α-magnesium (Mg), at 0.5 GPa / PET-OMAD-S (machine-learned potential) / lowest optical phonon at the zone centre (negative if imaginary): 129.3 cm⁻¹ / mean linear thermal expansion coefficient at 300 K: 27.00 10⁻⁶/K / thermal expansion coefficient across the c axis at 300 K: 29.99 10⁻⁶/K / thermal expansion coefficient along the c axis at 300 K: 21.02 10⁻⁶/K / mean Grüneisen parameter at 300 K: 1.725 / heat capacity at constant pressure at 300 K: 24.41 J/(mol K) [measured: Mg (P63/mmc) at ambient pressure: linear thermal expansion coefficient = 26 10⁻⁶/K (293 to 373 K), Grüneisen parameter = 1.51 (298 K, from measured expansion, compressibility, heat capacity); Mg (hcp, P63/mmc) at ambient pressure: linear thermal expansion coefficient = 25 10⁻⁶/K (in the basal plane, 293 K), linear thermal expansion coefficient = 27.1 10⁻⁶/K (along c, 288 to 308 K, direct dilatometry); Mg (hexagonal, P63/mmc) at ambient pressure: heat capacity = 24.8 J/(mol K) (298 K)]
β-beryllium oxide (BeO) / r2SCAN, quasi-harmonic to first order, at constant pressure / heat capacity at constant pressure at 300 K by r2SCAN: 26.2 J/(mol K) [measured: BeO (P63mc): heat capacity = 25.74 J/(mol K) (300 K, handbook value)]
Sr₂Ge₂F (C2/m) / PET-MAD, harmonic, at constant volume, on a structure that the potential relaxed and DFT didn't / harmonic heat capacity at 298 K by a learned potential: 119.0 J/(mol K)
PaCsO₃ (Pm3̄m) / PBEsol, quasi-harmonic to first order, at constant pressure / heat capacity at constant pressure at 300 K by PBEsol: 111.5 J/(mol K)
SnTa2O6 (C2/c) / a learned potential, quasi-harmonic to first order, at constant pressure, on a structure that the potential relaxed and DFT didn't / heat capacity at constant pressure at 300 K by a learned potential: 173.7 J/(mol K)
Ga2PN (P3m1) / PBEsol / entropy at 298.15 K: 91.52 J/(mol K)
Mo₂CuLi₃O₈ (R3̄m), temperature: 300 / PET-MAD, anharmonic (SCPH), at 300 K (on a structure that the potential relaxed and DFT didn't) / volume at 300 K by SCPH in a learned potential: 11.01 Å³ per atom / vibrational entropy at 300 K by SCPH in a learned potential: 283 J/(mol K)
lithium fluoride (LiF) / PBEsol / mean linear thermal expansion coefficient at 300 K: 32.56 10⁻⁶/K / mean Grüneisen parameter at 300 K: 1.697 / heat capacity at constant pressure at 300 K: 42.56 J/(mol K) / entropy at 298.15 K: 35.72 J/(mol K) [measured: linear thermal expansion coefficient = 37 10⁻⁶/K (273 to 373 K), Grüneisen parameter = 1.66, heat capacity = 42.02 J/(mol K) (cubic), standard entropy = 35.9 J/(mol K) (cubic, 298 K)]
B2 ZnSc / PET-OMAD-S (machine-learned potential) / mean linear thermal expansion coefficient at 300 K: 13.28 10⁻⁶/K / mean Grüneisen parameter at 300 K: 1.358 / heat capacity at constant pressure at 300 K: 48.30 J/(mol K) / entropy at 298.15 K: 70.98 J/(mol K)
B3 beryllium selenide (BeSe) / PET-OMAD-S (machine-learned potential) / mean linear thermal expansion coefficient at 300 K: 7.113 10⁻⁶/K / mean Grüneisen parameter at 300 K: 0.835 / heat capacity at constant pressure at 300 K: 39.68 J/(mol K) / entropy at 298.15 K: 43.70 J/(mol K)
MgAl3 (Pm-3m) / PET-OMat, quasi-harmonic to first order, at constant pressure (on a structure that the potential relaxed and DFT didn't) / heat capacity at constant pressure at 300 K by a learned potential: 97.2 J/(mol K)
hexagonal vanadium diboride (VB2) / PBEsol / mean linear thermal expansion coefficient at 300 K: 5.382 10⁻⁶/K / mean Grüneisen parameter at 300 K: 1.466 / heat capacity at constant pressure at 300 K: 45.60 J/(mol K) / entropy at 298.15 K: 30.69 J/(mol K) [measured: linear thermal expansion coefficient = 7.6 10⁻⁶/K, heat capacity = 48.6 J/(mol K) (hexagonal), standard entropy = 30.12 J/(mol K) (298.15 K)]
L21 Ni₂MgSb, element: Sb / PBEsol, harmonic / ratio of the lowest phonon gap's upper edge to its lower (1 if there is no gap) by PBEsol: 1.63 / zero-point energy by PBEsol: 29.6 meV per atom / vibrational entropy at 298 K by PBEsol: 143.2 J/(mol K) / harmonic heat capacity at 298 K by PBEsol: 94.0 J/(mol K) / mean frequency of Sb's vibrations by PBEsol: 135 cm⁻¹ / root-mean-square displacement of Sb along one axis at 298 K by PBEsol: 0.086 Å
MgNa₂F₄ (Pbam) / r2SCAN+rVV10, harmonic, at constant volume / harmonic heat capacity at 298 K by r2SCAN: 149.1 J/(mol K)
Bi₂Pb₅Hg (I4/mmm) / PBEsol, quasi-harmonic to first order, at constant pressure, with the electrons' part, if any / heat capacity at constant pressure at 300 K by PBEsol: 216.8 J/(mol K)
PdBiSe (P213) / PET-OMAD-S (machine-learned potential) / lowest optical phonon at the zone centre (negative if imaginary): 47.12 cm⁻¹ / mean linear thermal expansion coefficient at 300 K: 10.58 10⁻⁶/K / mean Grüneisen parameter at 300 K: 1.556 / heat capacity at constant pressure at 300 K: 73.53 J/(mol K) / entropy at 298.15 K: 123.48 J/(mol K)